| compound | space group | system | theory | remark | computed VBM–CBM gap [eV] | measured |
|---|---|---|---|---|---|---|
| HfSc4Mg3 | P4/mmm, tetragonal | - | DFT (PBEsol) | - | 0.00 | - |
| U2CeTl3Se6 | C2/m, monoclinic | - | HSE06 hybrid DFT | - | 1.42 | - |
| strontium silicofluoride (SrSiF6) | Fm-3m, cubic | on the lattice of SrTiF6 | HSE06 hybrid DFT | - | 8.69 | - |
| Na2PuSnSe4 | P2/m | - | r2SCAN+rVV10 | - | 0.00 | - |
| SnSi4CGe4 | I-4m2, tetragonal | - | WC | - | 0.00 | - |
| BaMg6Ag4 | P-6m2 | +6.75% shear strain between [11-20] and [0001] | mBEEF | - | 0.00 | - |
| PtZn3Nd4Ba4O15 | P63mc, hexagonal | - | HSE06 hybrid DFT | 4f levels left out | 4.26 | - |
| Ga2IrRuSr | I-4m2, tetragonal | - | DFT (PBEsol) | - | 0.00 | - |
| elemental tantalum (Ta) | Im-3m, cubic | +6.75% shear strain between [110] and [001] | r2SCAN meta-GGA | - | 0.00 | unstrained Ta (Im-3m): band gap = 0 eV (a metal, no gap) |
| Ag5Sr | F-43m, cubic | at 1.5 GPa | r2SCAN meta-GGA | - | 0.00 | - |
| potassium hexabromostannate(IV) (K2SnBr6) | P4/mnc, tetragonal | - | HSE06 hybrid DFT | - | 2.63 | - |
| B2 AlY | - | - | DFT (PBEsol) | - | 0.00 | - |